With r²SCAN, we obtain for hexagonal magnesium boron nitride a lattice constant a of 3.535 Å and a lattice constant c of 16.00 Å. Measurements on it find a = 3.545, c = 16.035 Å (diffraction).
Calculations on (NH4)6Sb4(SO4)3F12 (P3, #143) with B3LYP (remark: it relaxed far from the starting structure) yield a lattice constant a of 17.709 Å and a lattice constant c of 7.662 Å. When it is measured, a = 17.104, c = 7.543 Å (trigonal, single crystal, 298 K, X-ray diffraction).
Calculations on rock-salt ytterbium phosphide with revPBE+D3 yield a lattice constant a of 5.496 Å. In experiments on YbP (Fm-3m), a = 5.542 Å (rock salt (NaCl type), single crystal, 300 K, X-ray diffraction).
With r²SCAN, we obtain for ordered BaMg0.25Zn0.75Ge (I-42m, #121) a lattice constant a of 6.466 Å, a lattice constant c of 15.46 Å, a density of 5.448 g/cm³ and a mean distance to the nearest neighbour of 2.920 Å.